First-principles data

Ag₃TeS₃Br (R3m, #160) by r2SCAN+rVV10 => centre of gravity of the occupied S 3p states with respect to the top of the valence band -3.18 eV, 4p orbital population per Br atom (occupied states) 5.6, centre of gravity of the occupied Br 4p states with respect to the top of the valence band -2.14 eV
CsLuSeTe (R3m) by PET-OMat-S (machine-learned potential) => wavenumber of the lowest-lying optical phonon at the Brillouin zone centre (negative if imaginary) 47.98 cm^-1
CuNa₂P (Cmcm, #63), (100) slab by r2SCAN+rVV10 => VBM depth below vacuum 2.4 eV
Pd₇LuCa₂P₃ (I-4m2, #119) by DFT-PBEsol => mass per unit volume 8.213 g cm⁻³, mean nearest-neighbour distance 2.527 Å, cell parameter a 4.070 Å, lattice constant c 26.68 Å, mean first-shell distance at the Pd site 2.595 Å
Ni₉FeY₂ (Cmmm, #65) by DFT-r2SCAN => C44 69.5 GPa, C55 79.7 GPa, C66 65.9 GPa
Sn₄Y₃Ca₃ (Amm2, #38) by DFT-r2SCAN => C44 32.0 GPa, C55 38.3 GPa, C66 42.1 GPa
Nb₂La₂SiO₉ (C2/m, #12) by SevenNet-l3i5+D3(BJ) (machine-learned potential) => ΔH_f -3.0 eV atom⁻¹
CuK₅O₂Te (P4/mmm, #123) by DFT-PBEsol => wavenumber of the lowest-lying optical phonon at the Brillouin zone centre (negative if imaginary) 69.12 cm^-1
AmNaRb₂I₆ (R-3m, #166) by r2SCAN+rVV10 => electron band mass 2.50 m_e
Co₂V₂NaSb₃ (P3m1, #156) by DFT-r2SCAN => shear modulus μ 35 GPa, elastic modulus (E) 90 GPa
CrAl₆Sr₄O₁₆ (I-4m2, #119) by DFT-r2SCAN => E_above_hull 8 meV per atom, cohesive energy of the solid 6.02 eV atom⁻¹, mass per unit volume 3.23 g cm⁻³
IrSn2 (P42/mnm) by DFT-HSE06 => density of states within about 0.2 eV of the Fermi energy 0.209 states/eV per atom, relative energy E_rel (reference: Fm-3m structure) 81.60 meV per atom
Hf2Zr2P (P-3m1) by DFT-PBEsol => wavenumber of the lowest-lying optical phonon at the Brillouin zone centre (negative if imaginary) 62.31 cm^-1
CoMnCrSi (F-43m, #216) by DFT-PBEsol (remark: doubtful) => average volume per atom 11 Å3/atom
CO₂ (C2, #5) by DFT-HSE06 => calculated smallest valence-to-conduction band gap at the same k-point 9.988 eV
stannite Cu2ZnSiTe4 (I-42m), -3% uniaxial strain along [110] by DFT-r2SCAN => strain energy per atom 5.946 meV per atom, uniaxial stress (tension positive) -2.377 GPa
Li4MgGa (P6/mmm) by DFT-r2SCAN => ε_2 at 0.5 eV excluding the intraband (Drude) term 22, ε_2 at 0.75 eV excluding the intraband (Drude) term 27, ε_2 at 1 eV excluding the intraband (Drude) term 27, ε_2 at 1.25 eV excluding the intraband (Drude) term 29, ε_2 at 1.5 eV excluding the intraband (Drude) term 23, ε_2 at 2 eV excluding the intraband (Drude) term 9.4
IrSnCuS₄ (Imma, #74) by HSE06 + spin-orbit coupling => intrinsic carrier concentration at 900 K 7.9e+15 cm⁻³
Ga₃Au₄Ca₂Ge (P-4m2, #115) by DFT-r2SCAN => Re ε_r at 633 nm wavelength -14, ε_2 at 633 nm 14
Ca₂BaCs₃Cl₉ (P-3m1, #164) by r2SCAN+rVV10 => ΔH_f -2.7 eV atom⁻¹
SnGa₃Zn₂ (Cmcm, #63) by DFT-r2SCAN => calculated SOC-corrected band gap 0.00 eV
In₂TlHg₃Y₃Mg₃ (Imm2, #44), +1.5% shear strain between [010] and [001] by DFT-HSE06 => calculated electronic band gap 0.0 eV
AuIr₂ (I4/mmm, #139), on the lattice of Ir2Pt by DFT-PBEsol => ρλ figure of merit for basal-plane transport 6.000 10⁻¹⁶ Ω m², bulk resistivity × MFP, c direction 6.050 10⁻¹⁶ Ω m²
MoZnF₆ (R-3, #148) by DFT-HSE06 => calculated electronic band gap 2.3 eV
Np₂BiRb₃Se₆ (C2/m, #12) by r2SCAN+rVV10 => b-axis hole mass m_h,b 2.7 m_e, effective hole mass along a direction tilted 15° from the normal to the b–c plane 5.5 m_e, m_h at 15° to [001] 10 m_e
C14H14Cu2I2N4 (P-1) by DFT-HSE06 => calculated smallest direct gap 2.41 eV, calculated SOC-corrected band gap 2.24 eV, calculated lowest direct bandgap including spin-orbit interaction 2.34 eV
ZnCd₅Te₆ (R3, #146), Cl_Te defect (site 3 of 4), 1 in 12 by DFT-HSE06 => calculated E_LUMO − E_HOMO 0.000 eV
K2HgGeTe4 (I-42m) by DFT-HSE06 => calculated electronic band gap 0.9 eV
Fe₁₄MoSi (Cmmm, #65) by DFT-r2SCAN => average Mo Bader charge 0.30 e, average Fe Bader charge 0.01 e, average Si Bader charge -0.40 e
rock-salt ZrC (Fm-3m) by vdW-DF-cx => average volume per atom 13 Å3/atom; vs experimental value: volume 12.98 Å³/atom (298 K, diffraction)
Au₂Sr₂Ba₅ (P-3m1, #164) by DFT-r2SCAN => calculated electronic band gap 0.0 eV
TaP(001) (I4₁md) on LuMg(100) (Pm-3m) by r2SCAN+rVV10 => V_CPD 1.31 eV